Simulation summary

Crystal, Symmetry, System, Method, Calculated VBM–CBM gap [eV], measured
NpYCs2O6, "R-3m, No. 166", -, DFT (r2SCAN), 0.7, -
TaSrO2N, "Pc, No. 7", -, hybrid DFT (HSE06), 2.7, "TaSrO2N (perovskite, I4/mcm): optical gap 2.1 eV (powder, 298 K, diffuse reflectance onset)"
NaLiPuCl6, P-31c, -, hybrid DFT (HSE06), 2.7, -
AuMg2BaSi, "I4mm, No. 107", -, DFT (r2SCAN), 0.0, -
Sn2W2S5Se3, "P3m1, No. 156", -, optB88-vdW, 0.0, -
CuBa10B5N12, "Pnnm, No. 58", -, r2SCAN+rVV10, 1.6, -
In4GaAs5, Imm2, -3% uniaxial strain along [100], hybrid DFT (HSE06), 0.4, "In0.8Ga0.2As (alloy, zinc blende, F-43m): band gap 0.55 eV (film, 77 K, photoluminescence)"
W3Ru2C2N3, "P-6m2, No. 187", in the Nb2W3C2N3 lattice, hybrid DFT (HSE06), 0.0, -
Cd2K2Te2Se, "C2/m, No. 12", -, hybrid DFT (HSE06), 2.3, -
FeMnY2Si2, "P-4m2, No. 115", -, DFT (r2SCAN), 0.0, -
CaMgNbN3, C2, -, hybrid DFT (HSE06), 2.2, -
ZnTlOF3, "Pmn2_1, No. 31", -, hybrid DFT (HSE06), 2.0, -